First-principles data

formula  space group  case  theory  remark  result  expt.
FrLuMo2O8  P-3m1  -  r²SCAN+U  -  mean on-site interatomic force constant (IFC) for Fr 26 N/m; mean on-site interatomic force constant (IFC) for Lu 236 N/m; mean on-site interatomic force constant (IFC) for Mo 1000 N/m; mean on-site interatomic force constant (IFC) for O 259 N/m  -
RbPF6 (rubidium hexafluorophosphate)  R-3m, no. 166  -  r2SCAN  -  V/N 15 Å³/atom  -
Tl2SnTeSe  P21/m  -  r²SCAN+rVV10  -  electron occupation of the 6s subshell per thallium atom 1.8; occupied Tl 6s band center relative to the Fermi level -5.92 eV; electron occupation of the 6p subshell per thallium atom 1.2; electron occupation of the 5s subshell per tin atom 1.6; occupied Sn 5s band center relative to the Fermi level -7.30 eV; electron occupation of the 5p subshell per tin atom 2.1  -
Rb2TlAsO3  P213  -  r2SCAN  no self-trapped carrier was found  STH binding energy 0.00 eV  -
V5Ti  P-3m1, no. 164  -  PET-MAD-S 1.6 (machine-learned potential)  -  softest optical mode frequency at q = 0 (negative if unstable) 144.6 cm⁻¹  -
interface between copper(111) and yttrium disilicate (110)  -  -  r²SCAN+rVV10 with HSE06 band edges  -  ΦBn 2.54 eV  -
HoAsO4  I41/amd  O vacancy, in the growth that favours it most  r²SCAN with HSE06 band edges  further charges may be stable  ΔHf (EF = E_VBM + Eg/2) 0.58 eV  -
Mo12Fe12C5  F-43m  -  PBEsol  -  bulk elastic modulus 313 GPa  -
NiNdC2 (011)  Amm2, no. 38  top layer half a layer of Nd, then C  r2SCAN  -  workfunction 2.0 eV  -
BiTeI (bismuth telluroiodide)  P2_1/m, no. 11  interstitial hydrogen atom, under the most favorable growth conditions for the defect  r²SCAN+rVV10 with HSE06 band edges  further charges may be stable  defect formation energy at the valence band maximum (q = +1) 0.80 eV; defect formation energy at the valence band maximum (q = -1) 3.27 eV  -
Al4GaNPAs3  Cm  -  HSE06  -  V/N 19 Å³/atom  -
Al3Cu2PdY3  P-62m, no. 189  -  r2SCAN  -  real part of the dielectric function at 633 nm -0.71; imaginary part of the dielectric function at 633 nm 15  -
Ca2CoIr3Ga4  P-4m2  -  r2SCAN  -  Co quadrupolar coupling constant CQ (absolute value) 104 MHz; frequency of the uppermost Co NQR line 22.2 MHz  -
half-Heusler IrTiAs  -  p-type conduction  HSE06 with spin–orbit coupling  -  S (900 K, doping 1e+18 cm⁻³) 713 μV K⁻¹; S (900 K, doping 1e+19 cm⁻³) 516 μV K⁻¹; S (900 K, doping 1e+20 cm⁻³) 323 μV K⁻¹; S (900 K, doping 1e+21 cm⁻³) 167 μV K⁻¹  -
zincblende cadmium sulfide  -  -  PBEsol  -  V/N 25 Å³/atom  volume 24.81 Å³/atom (diffraction)
IrZrAs  P-43m, no. 215  -  optB88-vdW  -  density of states within about 0.4 eV of the Fermi energy 0.548 states/eV per atom  -